With r²SCAN, we obtain for VPt3Zn2 (space group P4/mmm) a cell parameter a of 2.786 Å, a lattice constant c of 10.97 Å, a calculated density of 14.96 g/cm^3, a mean nearest-neighbour distance of 2.670 Å, a minimum first-shell distance around Pt of 2.667 Å and a maximum first-shell bond length around platinum of 2.786 Å.
Calculations on AsBiGa2 (space group #122) (at 4.5 GPa) with r²SCAN yield a cell parameter a of 5.878 Å, a lattice constant c of 11.65 Å, a calculated density of 6.988 g/cm^3, a mean nearest-neighbour distance of 2.483 Å, a minimum first-shell distance around Ga of 2.423 Å and a maximum first-shell bond length around gallium of 2.663 Å.
Calculations on Sc2MnNiO6 (space group P21/c) with r²SCAN (remark: not the ground state) yield a cell parameter a of 4.986 Å, a cell length b of 5.342 Å and a lattice constant c of 8.811 Å. Measurements on Sc2MnNiO6 (P21/c) find a = 4.999 Å (295 K, synchrotron powder XRD, on the paper's own axes).
Calculations on VAg5 (space group P2/m) with r²SCAN yield a cell parameter a of 4.158 Å, a cell length b of 4.068 Å, a lattice constant c of 6.447 Å, a calculated density of 9.495 g/cm^3, a mean nearest-neighbour distance of 2.868 Å and an angle between the a and c axes of the conventional cell of 108.8 °.
Calculations on zircon-type O4SiZr with revPBE yield a cell parameter a of 6.718 Å and a lattice constant c of 6.045 Å. In experiments on it, a = 6.604, c = 6.006 Å (zircon, natural, annealed 1 h at 1100 C in borate flux, X-ray powder diffraction).
Calculations on ordered AlP0.75As0.25 (space group #38) (-4.5% biaxial strain in the (010) plane) with r²SCAN yield a cell parameter a of 3.731 Å, a cell length b of 8.062 Å, a lattice constant c of 10.54 Å, a calculated density of 2.888 g/cm^3, a mean nearest-neighbour distance of 2.325 Å and a minimum first-shell distance around Al of 2.313 Å.
With r²SCAN, we obtain for wurtzite PoZn a cell parameter a of 4.463 Å, a lattice constant c of 7.347 Å, a calculated density of 7.191 g/cm^3, a mean nearest-neighbour distance of 2.738 Å, a minimum first-shell distance around Zn of 2.738 Å and a maximum first-shell bond length around zinc of 2.746 Å. In the lab, PoZn (sphalerite, F-43m) shows a density of 7.2 g/cm³.
Calculations on BaO (space group F-43m) with r²SCAN yield a cell parameter a of 5.923 Å, a calculated density of 4.902 g/cm^3 and a mean nearest-neighbour distance of 2.565 Å. In the lab, BaO (rock salt, Fm-3m) shows a density of 5.992 g/cm³ (298 K, X-ray density).